First-principles data

Crystal & Space group & System & Theory & Remark & Result & expt. \\
\hline
Y$_{2}$NiB$_{10}$ & Pbam, No. 55 & - & r²SCAN & - & net magnetic moment 0.00 μB/atom & - \\
CaPd2Zn2 & I4/mmm & neutral Zn vacancy (4-fold site), 30-atom cell & r²SCAN & - & mean outward shift of the defect site's first shell of neighbours -0.060 Å; largest shift of a host atom 0.069 Å & - \\
zinc-blende boron nitride & - & antimony interstitial migration, charge state -1 & HSE & In earlier runs, with structures that HSE06 relaxed itself, its barrier was 5.65 eV, so r2SCAN's may not suit this or the later methods; this method missed its lab check & migration barrier (in all three dimensions) 5.40 eV & - \\
TlAcMn$_{2}$O$_{6}$ & Imm2, No. 44 & - & r2SCAN+U & - & nearest neighbours (Mn–O) 1.96 Å; nearest neighbours (Tl–O) 2.31 Å; nearest neighbours (Ac–O) 2.47 Å & - \\
LaRhAu$_{2}$ & C2/c, No. 15 & - & r²SCAN & - & formation energy -0.68 eV/atom & - \\
lead hafnate & Ima2, No. 46 & - & DD-RSH-CAM & - & calculated band gap 3.99 eV & PbHfO3 (perovskite, Pbam): band gap = 3.4 eV (optical measurement) \\
Y$_{3}$InO & P1, No. 1 & - & r2SCAN+rVV10 & - & mean Bader basin volume (Y) 22.3 Å³; mean Bader basin volume (In) 42.8 Å³; mean Bader basin volume (O) 14.3 Å³ & - \\
V$_{2}$RuIr & Amm2, No. 38 & - & r²SCAN & - & field gradient Vzz (Ru) -2.06 ×10²¹ V/m²; quadrupole coupling size (Ru) 22.9 MHz; highest NQR line (Ru) 6.33 MHz & - \\
PbCl2-type calcium fluoride & - & magnesium-for-calcium substitution, defect formation energy minimized over growth conditions & r2SCAN with HSE06 band edges & further charges may be stable & formation energy with Fermi level at valence band top (charge +1) -1.48 eV; formation energy with Fermi level at valence band top (charge -1) 9.98 eV; formation energy with Fermi level at valence band top (charge -2) 19.25 eV & - \\
Pnma SrRuO3(010) on Fm-3m Ba2MgWO6(100) & - & - & r2SCAN+rVV10 with HSE06 band edges & this method failed a lab check: a barrier's change between two metals on one substrate & electron barrier 1.45 eV; hole barrier 2.84 eV & - \\
monoclinic hafnium oxide & P2$_{1}$/c, No. 14 & hafnium monovacancy neighboring a sulfur-for-oxygen substitution & HSE & S_O–v_Hf(0) can rearrange into a lower defect; S_O–v_Hf can rearrange into a lower defect & transition level above valence band (0/-2) 3.32 eV; transition level below conduction band (0/-2) 2.37 eV & - \\
PdB & Cmcm, No. 63 & - & PET-OMat-S (machine-learned potential) & doubtful: it relaxed to a cell whose proportions differ from the given one's by over 8% & volume 10.8 Å³/atom & - \\